DFT (r2SCAN) predicts that tetragonal InPd2Ti2 (P4/mbm) has a spin polarisation of the current, negative for the minority spin of 0.0 %, a lowest plasma frequency of any direction of 2.56 eV, a highest plasma frequency of any direction of 5.12 eV, a resistivity times mean free path of 13.8 10⁻¹⁶ Ω m², a resistivity times mean free path, along the best axis of 8.1 10⁻¹⁶ Ω m² and a resistivity times mean free path, along the worst axis of 21.4 10⁻¹⁶ Ω m².
DFT (LDA) predicts that an atomically thin sheet of SSeZr (bilayer, 180° twist, S on top of S) has a binding energy of the two layers of 0.184 J/m².
PET-OMat-S (machine-learned potential) predicts that rhombohedral CHfTi (R3m) (remark: without LO-TO splitting) has a top optical phonon of 607 cm⁻¹.
DFT (PBE) predicts that defect chalcopyrite Al2HgS4 has a volume of 23 Å³ per atom. In experiments on it, the volume is 22.07 Å³/atom (diffraction).
DFT (PBEsol) gives hexagonal MoP (molybdenum phosphide) (P-6m2) (P = 8 GPa) a density of states within about 0.2 eV of the Fermi level of 0.358 states/eV per atom, a mean Fermi velocity of 6.663 10⁵ m/s, a Drude plasma energy (mean over directions) of 5.742 eV, a Drude plasma energy (in the basal plane) of 5.430 eV, a Drude plasma energy (along c) of 6.322 eV and a resistivity times mean free path, ρλ (mean over directions) of 10.81 10⁻¹⁶ Ω m².
PBEsol+DMFT at 600 K, paramagnetic predicts that thortveitite-type manganese(II) pyroarsenate (double counting: following, kelvin: 600) has a gap of the paramagnet by DMFT of 3.2 eV, a paramagnet's largest lasting local moment along one axis by DMFT of 4.9 μB and a largest instantaneous local moment along one axis by DMFT of 4.88 μB.
PET-OMat-S (machine-learned potential) predicts that tetragonal Al5MoTiW (P4/mmm) has an elastic constant C44 of 75.88 GPa and a Poisson's ratio (Hill average) of 0.337.
r2SCAN+rVV10 gives tetragonal HgRb2SnTe4 (I-42m) a density of 5.80 g/cm³, an energy above competing phases of -28 meV/atom and a cohesive energy of 2.69 eV/atom.